When YCoGe (space group P4/nmm) (double counting: fixed, bands: pbesol, kelvin: 600) is calculated with PBEsol+DMFT at 600 K with a fixed double counting, paramagnetic, the calculated paramagnetic-phase band gap from dynamical mean-field theory is 0.0 eV, the correlation-induced mass enhancement calculated with DMFT is 1.80, the DMFT electronic specific heat coefficient per formula unit is 15.9 mJ/(mol K²), the largest long-lived local moment along one axis in paramagnetic DMFT is 0.51 μB and the largest instantaneous local magnetic moment along one axis from DMFT is 1.49 μB. As measured, YCoGe (Pnma) has a band gap of 0 eV (a metal, no gap) and a Sommerfeld coefficient of 6.6 mJ/(mol K²) (below 10 K, from the specific heat, on a single crystal).

We ran PBEsol+DMFT at 600 K with a fixed double counting, paramagnetic on LaNi2P2 (space group I4/mmm) and found that its calculated paramagnetic-phase band gap from dynamical mean-field theory is 0.0 eV, its correlation-induced mass enhancement calculated with DMFT is 1.17, its DMFT electronic specific heat coefficient per formula unit is 8.1 mJ/(mol K²), its largest instantaneous local magnetic moment along one axis from DMFT is 1.00 μB and its largest long-lived local moment along one axis in paramagnetic DMFT is 0.10 μB. Experiment gives it a band gap of 0 eV (metallic, no gap) and a Sommerfeld coefficient of 7.4 mJ/(mol K²) (at low temperatures, from the heat capacity, on a polycrystal).